Compound  Space group  Case  experiment  Method  Remark  Result
Bi$_{14}$Mo$_{5}$O$_{36}$  C2, No. 5  oxygen vacancy ($\mathrm{V_{O}}$), 4c (0.12, 0.78, 0.02)  -  r2SCAN with HSE06 band edges  further charges may be stable  number of unpaired spins in charge state +2 0.00; number of unpaired spins in charge state +1 1
Au$_{2}$Pd$_{3}$Zr  Cmmm, No. 65  -1% biaxial strain parallel to (001)  -  DFT-r2SCAN  -  unit cell dimension a 4.044 Å; unit cell dimension b 12.26 Å; unit-cell edge length c 3.972 Å; crystal density 13.56 g cm⁻³; mean nearest-neighbour distance 2.826 Å; shortest Pd–X distance (X in the first shell) 2.823 Å
SiC glass (atomic ratio Si:C = 46:54, mass density 2.572 g cm⁻³)  -  -  -  r2SCAN+rVV10  a learned potential made the glass; the glass is under strong stress  Cahill-Pohl minimum thermal conductivity at 300 K 1.6 W m-1 K-1; high-T Cahill-Watson-Pohl minimum thermal conductivity 2.4 W m-1 K-1; longitudinal acoustic velocity 10.0 km s⁻¹; transverse sound velocity 6.48 km s⁻¹
sarcopside-type nickel phosphate  P2$_{1}$/c, No. 14  -  band gap 4.74 eV (powder, diffuse reflectance)  DFT-HSE06  -  calculated band gap 5.15 eV
CaMg$_{2}$Rh$_{2}$  P4/mbm, No. 127  -  -  DFT-r2SCAN  -  Ca 3d partial density of states at the Fermi level per eV per Ca atom 0.22; Rh 4d partial density of states at the Fermi level per eV per Rh atom 0.28
Ga$_{6}$Ir$_{7}$Zr$_{4}$  Im-3m, No. 229  -  -  DFT-r2SCAN  -  per-atom electron population of the occupied Ga(4p) states 2.4; occupied Ga 4p band centre relative to E$_{F}$ -3.38 eV
MnSnZr  P6$_{3}$/mmc, No. 194  -  -  DFT-r2SCAN  -  main component V$_{zz}$ of the EFG tensor at Zr -6.38 ×10²¹ V/m²; η$_{Q}$(Zr) 0.00; magnitude of C$_{Q}$(Zr) 27.1 MHz; highest zero-field quadrupole resonance frequency of the Zr nuclei 8.14 MHz; main component V$_{zz}$ of the EFG tensor at Mn 4.12 ×10²¹ V/m²; η$_{Q}$(Mn) 0.00
GdBiOSe2  P4/nmm  -  -  r2SCAN+rVV10  -  largest on-site spin moment (sphere-integrated) 6.86 Bohr magnetons
CrGaS$_{3}$  C2/c, No. 15  for T = 300 K  -  DFT-r2SCAN  -  lattice thermal conductivity along the a axis 6.0 W m-1 K-1; lattice thermal conductivity along the b axis 6.8 W m-1 K-1; κ$_{L}$ along c 9.4 W m-1 K-1
K$_{2}$O$_{4}$SmTb  P2/m, No. 10  -  -  DFT-r2SCAN  -  electron effective mass at 12° from [10−1] 0.66 m₀; electron effective mass perpendicular to that direction 0.75 m₀
Y3Sc3ReTe2  P-62m  -  -  DFT-r2SCAN  -  ε′(633 nm) 1.5; imaginary part of the relative permittivity at 633 nm 18
Ge$_{5}$S$_{2}$SnTe$_{4}$  Cm, No. 8  -  -  LAK  doubtful: it includes the strain energy of another functional's geometry  formation enthalpy -0.03 eV atom⁻¹
Cd$_{5}$Mg$_{3}$NSb  Cm, No. 8  -  -  DFT-r2SCAN  -  volume per atom 19.2 Å^3/atom
ordered In$_{0.5}$Ga$_{0.5}$S  I4/mcm, No. 140  -  -  DFT-r2SCAN  -  elastic constant C$_{11}$ 70.7 GPa; elastic constant C$_{12}$ 24.0 GPa; elastic constant C$_{13}$ 12.3 GPa; elastic constant C$_{33}$ 119 GPa; elastic constant C$_{44}$ 26.8 GPa; elastic constant C$_{66}$ 16.4 GPa
CsI$_{4}$In$_{2}$Tl  P2/m, No. 10  neutral cesium vacancy ($\mathrm{V_{Cs}}$), 32-atom supercell, elemental reference states  -  WC  doubtful: it includes the strain energy of another functional's geometry  formation energy 3.28 eV
Ag$_{7}$Cu  C2/m, No. 12  -  -  DFT (LDA)  doubtful: it includes the strain energy of another functional's geometry  formation enthalpy 0.08 eV atom⁻¹
full-Heusler AuBa$_{2}$Sb  -  -  -  r2SCAN and r2SCAN+rVV10  -  static k value 26.0
SiMgO$_{x}$ glass (Si:Mg = 60:40)  -  -  -  r2SCAN+rVV10  a learned potential made the glass; this method failed its lab check; its conductivities tend to be low  harmonic (Allen-Feldman) thermal conductivity at 100 K 0.488 W m-1 K-1; harmonic (Allen-Feldman) thermal conductivity at 150 K 0.701 W m-1 K-1; harmonic (Allen-Feldman) thermal conductivity at 200 K 0.848 W m-1 K-1; harmonic (Allen-Feldman) thermal conductivity at 250 K 0.950 W m-1 K-1; harmonic (Allen-Feldman) thermal conductivity at 400 K 1.12 W m-1 K-1; harmonic (Allen-Feldman) thermal conductivity at 500 K 1.18 W m-1 K-1
BaCo2F6  P-31m  +2.4% uniaxial strain along [11-20], other dimensions held  -  MACE-MPA-0 (machine-learned potential)  without LO-TO splitting  highest Γ-point phonon frequency 397 cm⁻¹
LiBaInP2  P21/c  -  -  HSEsol  -  net spin moment 0.00 μ_B/atom
F$_{6}$Fr$_{2}$Se  P-3m1, No. 164  -  -  r2SCAN shifted to the HSE06 gap  -  lowest photon energy with direct absorption coefficient α$_{dir}$ ≥ 1 μm⁻¹ 5.71 eV; calculated energy difference ΔE (absorption onset minus band gap) 0.20 eV; lowest photon energy with direct absorption coefficient α$_{dir}$ ≥ 10 μm⁻¹ 5.73 eV; direct-transition absorption coefficient α(589 nm) 0.00 per μm; η$_{max}$ of an ideal 0.5 μm thick solar cell (direct transitions only) 0.0 %
CdS$_{4}$Sc$_{2}$  P-42m, No. 111  lattice parameters set to CdAl$_{2}$S$_{4}$ values  -  DFT-r2SCAN  -  lowest optical-branch frequency at the BZ center (negative for an imaginary mode) 39.53 cm⁻¹; mean electronic dielectric constant ε$_{∞}$ 5.685; long-wavelength refractive index n$_{∞}$ averaged over polarisation directions 2.384; signed birefringence (n$_{ε}$ − n$_{ω}$) 0.009
D022 Pd$_{3}$V  I4/mmm, No. 139  -  -  PBEsol+DMFT  -  maximum PM-phase persistent d-shell moment 1.072 Bohr magnetons; max. d-shell μ$_{inst}$ 2.210 Bohr magnetons
C$_{8}$H$_{12}$FeK$_{2}$N$_{12}$  R-3, No. 148  -  -  r2SCAN+rVV10  without LO-TO splitting  highest Γ-point phonon frequency 3634 cm⁻¹
CdC$_{4}$N$_{2}$H$_{4}$Cl$_{2}$  C2/m, No. 12  electron transport  -  r2SCAN+SOC  -  (S²σ/τ)_max at T = 300 K 5.1 ×10¹⁰ W/(m K² s); (S²σ/τ)_max at T = 600 K 9.6 ×10¹⁰ W/(m K² s); (S²σ/τ)_max at T = 900 K 11 ×10¹⁰ W/(m K² s)
As$_{5}$BGa$_{2}$In$_{2}$  I-4m2, No. 119  -  -  PET-OMAD-S (machine-learned potential)  -  formation enthalpy -0.05 eV atom⁻¹
Si$_{2}$ON$_{2}$ (disilicon dinitride oxide)  Cmc2$_{1}$, No. 36  -  -  GW (G0W0@r2SCAN)  -  calculated band gap 7.63 eV
CTiV  I4$_{1}$md, No. 109  -  -  DFT-HSE06  -  calculated band gap 0.00 eV
C$_{2}$Nb$_{2}$Ti(110) surface  C2/c, No. 15  17.8-Å-thick slab  -  vdW-DF-cx  -  work function 3.43 eV
CrMg$_{14}$O$_{16}$Zn  Pmmm, No. 47  -  -  DFT-HSE06  -  calculated band gap 2.19 eV
Cr$_{2}$Mo$_{5}$  C2/m, No. 12  -  -  DFT-HSE06  -  average DOS within approximately ±0.2 eV of the Fermi level 0.461 states/eV per atom; polycrystalline shear modulus in the Voigt-Reuss-Hill approximation 134.6 GPa; Hill Young's modulus E$_{H}$ 348.8 GPa; VRH Poisson's ratio 0.295; polycrystalline longitudinal sound velocity 6.916 km s⁻¹; transverse acoustic velocity v$_{T}$ in polycrystalline form 3.727 km s⁻¹
BiInO$_{8}$Ta$_{2}$  I-4, No. 82  -  -  GAM  -  volume per atom 13.2 Å^3/atom